First-principles data

Q: What does PBEsol give for divanadium carbide (V₂C) (space group #162)?
A: The density of states N(E) averaged over approximately EF ± 0.2 eV is 0.533 states/eV per atom, the G_VRH is 138.6 GPa, the E_VRH is 354.1 GPa, the elastic stiffness coefficient c11 is 450.9 GPa, the elastic stiffness coefficient c12 is 189.3 GPa and the elastic stiffness coefficient c13 is 162.3 GPa.

Q: What does r2SCAN+U give for strontium iron ruthenium oxide (Sr₈Fe₂Ru₂O₁₃) (space group #12) (at 300 K)?
A: The lattice contribution to the thermal conductivity along a within one grain of size 100 nm is 2.6 W m⁻¹ K⁻¹, the intragrain lattice thermal conductivity along b for a grain size of 100 nm is 2.8 W m⁻¹ K⁻¹ and the lattice contribution to the thermal conductivity along c within one grain of size 100 nm is 2.9 W m⁻¹ K⁻¹.

Q: What does r2SCAN give for barium ruthenium gallium carbide (BaRu₂Ga₂C) (space group #123)?
A: The n(Ba 5p) per atom summed over filled states is 5.9, the normalized first moment of the occupied Ba 5p projected density of states about EF is -13.35 eV, the n(Ru 4d) per atom summed over filled states is 7.2, the normalized first moment of the occupied Ru 4d projected density of states about EF is -2.80 eV, the n(Ga 4s) per atom summed over filled states is 1.3 and the normalized first moment of the occupied Ga 4s projected density of states about EF is -6.55 eV.

Task: estimate the r2SCAN+U result for TlNiCo3O8 (space group C2/m).
Answer: C46 0.5 GPa

Task: estimate the r2SCAN+rVV10 result for C14H16ClNO2 (space group P21).
Answer: effective mass of electrons along the crystallographic b axis 8.6 m₀, a-axis electron effective mass 14 m₀ and me* (⊥ ab) 21 m₀

Task: estimate the r2SCAN result for ScGa4AlN6 (space group P3m1).
Answer: volume per atom 12 Å3/atom

Task: estimate the N12 result for CaZnSSe (space group #115) (remark: without LO-TO splitting).
Answer: highest Γ-point phonon frequency 329 cm⁻¹

Task: estimate the HSE06 result for TlNbO₂F₂ (space group #9).
Answer: calculated band gap 4.1 eV

Q: What does r2SCAN give for ScHf intermetallic (space group #59)?
A: The C44 is 46.0 GPa, the C55 is 45.9 GPa and the C66 is 41.1 GPa.

Task: estimate the r2SCAN+U+rVV10 result for CuAl2Cl8 (space group P21/c).
Answer: volume per atom 25 Å3/atom
In experiments on it, the volume is 27.25 Å³/atom (diffraction).

Q: What does Stillinger-Weber (force field) give for CdHg6S7 (space group R3m)?
A: The volume per atom is 25 Å3/atom.

Q: What does r2SCAN give for Hf₂Pd₃Cu₂ intermetallic (space group #12)?
A: The calculated band gap is 0.0 eV.